{"formula": "MgCoF4", "sg": "I-42m", "xc": "HSE06", "max abs(m) in Co atomic spheres [Bohr magnetons]": 2.65}
{"formula": "W2MoTe2S4", "sg": "P3m1", "xc": "r2SCAN+rVV10 shifted to the HSE06 gap", "theoretical absorption onset energy minus bandgap [eV]": 1.04, "optical absorption coefficient for vertical transitions at a wavelength of 589 nm [per μm]": 23, "photovoltaic efficiency limit of a 0.5 μm film from direct optical transitions [%]": 0.3}
{"formula": "DyCo2Ge2", "sg": "I4/mmm", "xc": "r2SCAN", "M_tot (excl. 4f) [μB per formula unit]": 0.00}
{"formula": "La2Sc2Ge2O", "sg": "I4/mmm", "xc": "r2SCAN", "nearest-neighbour bond length d(Sc–O) [Å]": 2.16, "nearest-neighbour bond length d(La–O) [Å]": 2.85, "nearest-neighbour bond length d(Sc–Ge) [Å]": 2.93}
{"formula": "MgScPtRh", "sg": "F-43m", "xc": "r2SCAN+rVV10", "remark": "doubtful", "DOS near EF (about ±0.2 eV) [states/eV per atom]": 0.406}
{"formula": "YZn3Si", "sg": "I4mm", "xc": "r2SCAN", "electron occupation of the 4d subshell per yttrium atom": 2.6, "centre of gravity of the occupied Y 4d states with respect to the Fermi energy [eV]": -2.64, "electron occupation of the 3d subshell per zinc atom": 9.9, "centre of gravity of the occupied Zn 3d states with respect to the Fermi energy [eV]": -7.87, "electron occupation of the 3p subshell per silicon atom": 3.8, "centre of gravity of the occupied Si 3p states with respect to the Fermi energy [eV]": -3.49}
{"formula": "Ca3SbBO3", "sg": "P6_3/mmc", "case": "vacant B site, Δμ at the growth limit of lowest defect ΔHf", "xc": "r2SCAN with HSE06 band edges", "remark": "further charges may be stable", "ΔEf(q = +1) with the Fermi energy at the VBM [eV]": 8.65, "ΔEf(q = -1) with the Fermi energy at the VBM [eV]": 8.25, "ΔEf(q = -2) with the Fermi energy at the VBM [eV]": 8.79, "ΔEf(q = -3) with the Fermi energy at the VBM [eV]": 9.79}
{"formula": "MoS2", "sg": "P-6m2", "xc": "r2SCAN+D3(BJ)", "V/N [Å3/atom]": 18.4, "experiment": "MoS2 (R3m): volume = 17.73 Å³/atom (diffraction)"}
{"formula": "Ac2HfN2S2", "sg": "I4/mmm", "case": "uniaxially strained by +3% along [001]", "xc": "PBEsol", "directionally averaged hole effective mass (harmonic mean) [mₑ]": 0.343, "E_strained − E_unstrained [meV/atom]": 7.883, "stress along the uniaxial loading direction (positive for tension) [GPa]": 4.054}
{"formula": "PtS", "sg": "P42/mmc", "xc": "optB86b-vdW", "V/N [Å3/atom]": 18.7, "experiment": "volume = 18.36 Å³/atom (diffraction)"}
{"formula": "stibnite Sb2S3", "sg": "Pnma", "case": "Cr replacing Sb, 4c position, (x, y, z) = (0.35, 0.25, 0.97)", "xc": "r2SCAN+rVV10 with HSE06 band edges", "number of unpaired spins in charge state 0": 3, "number of unpaired spins in charge state -1": 4}
{"formula": "CdMnIn4S8", "sg": "P-4", "xc": "HSE06", "theoretical band gap [eV]": 2.58}